Calculated properties

We ran r2SCAN+U on tetragonal WTiCrO6 in P42nm and found that its K_0 is 242 GPa.
When tetragonal SrNa2SbF in P4/mmm is calculated with PBEsol, the K_0 is 37 GPa.
When tetragonal AlCu2Ta in P4mm is calculated with PBEsol, the K_0 is 166 GPa.
When rhombohedral CoGaF6 in R-3 is calculated with CHGNet 0.3.0 (machine-learned potential), the K_0 is 37 GPa.
When tetragonal SnPb3Te4 in P4/mmm is calculated with r2SCAN, the K_0 is 42 GPa.
We ran r2SCAN+U on monoclinic BaFe2P4O14 in C2/c and found that its K_0 is 63 GPa.
When rhombohedral SnCu2Na in R-3m is calculated with r2SCAN+rVV10, the K_0 is 26 GPa.
We ran EAM (force field) on tetragonal Al4Ag2Ni in I4mm (remark: doubtful: the cell is unstable against strain in DFT) and found that its K_0 is 98 GPa.
When Sr2AlTaO6 in P4/mmm is calculated with r2SCAN, the K_0 is 186 GPa.
We ran r2SCAN on tetragonal Au3NiTi8 in P4/mmm and found that its K_0 is 147 GPa.
When Sr2ZnMoO6 in Fm-3m is calculated with r2SCAN, the K_0 is 152 GPa.
When triclinic CoZn2MgF8 in P-1 is calculated with MACE-MPA-0 (machine-learned potential), the K_0 is 95 GPa.
We ran r2SCAN+rVV10 on tetragonal MgLi2SiSe4 in I-42m and found that its K_0 is 41 GPa.
When tetragonal Ca5Si3F in I4/mcm is calculated with r2SCAN, the K_0 is 49 GPa.
We ran r2SCAN on tetragonal hafnium germanate in I-4m2 (with the lattice vectors of TiGeO4) and found that its K_0 is 298 GPa. As measured, HfGeO4 (I41/a) has a bulk modulus of 242 GPa (high-pressure angle-dispersive powder X-ray diffraction).
We ran r2SCAN on Sc3Mg2Al in P4/mmm and found that its K_0 is 60 GPa.